Calculations on SrBiO2(NO3) (Cm, monoclinic) with hybrid DFT (HSE06) yield an ion-clamped dielectric constant of 3.30, a n of 1.82, an optical birefringence of 0.126, a reflectance in the transparent region below the gap of 0.084 and an optical polarizability of 12.4 Å³ per formula unit.
With hybrid DFT (HSE06), we obtain for zinc polonide (ZnPo) (F-43m, cubic) an ion-clamped dielectric constant of 10.5, a n of 3.24, an optical birefringence of 0.000, a reflectance in the transparent region below the gap of 0.279 and an optical polarizability of 11.3 Å³ per formula unit.
Calculations on cubic diamond (carbon) with DFT (LDA) yield an ion-clamped dielectric constant of 5.77. Experiment gives it an electronic permittivity of 5.7.
Calculations on LiLa4CuO8 (lithium lanthanum copper oxide) (Cmmm, orthorhombic) with hybrid DFT (HSE06) yield an ion-clamped dielectric constant of 4.69, a n of 2.17, an optical birefringence of 0.051, a reflectance in the transparent region below the gap of 0.136 and an optical polarizability of 24.1 Å³ per formula unit.